1. HgIn2GeAs4 (Pmn2_1, No. 31): r2SCAN meta-GGA mean atomic volume 27 Å3/atom
2. TiZn2Al (P4/mmm, No. 123): DFT (PBEsol) mean atomic volume 15 Å3/atom
3. Pd6PtZn2 (P4_2/mnm, No. 136): r2SCAN meta-GGA mean atomic volume 15 Å3/atom
4. monazite-type SrCrO4: HSE06+D3 mean atomic volume 14 Å3/atom [experiment: volume = 14.26 Å³/atom (diffraction)]
5. Nb5Ge3 (I4/mcm): r2SCAN meta-GGA mean atomic volume 17 Å3/atom
6. V4CrCo3 (P4/mmm, No. 123), ε_biax = +1% in the (001) plane: DFT (PBEsol) mean atomic volume 12 Å3/atom
7. HgBa2CuO4 (P4/mmm, No. 123): MACE-MPA-0 (machine-learned potential) mean atomic volume 19 Å3/atom
8. CrB-type VB (Cmcm), -1.5% uniaxial strain along [100]: DFT (PBEsol) mean atomic volume 9 Å3/atom [experiment: unstrained VB (Cmcm): volume = 9.43 Å³/atom (diffraction)]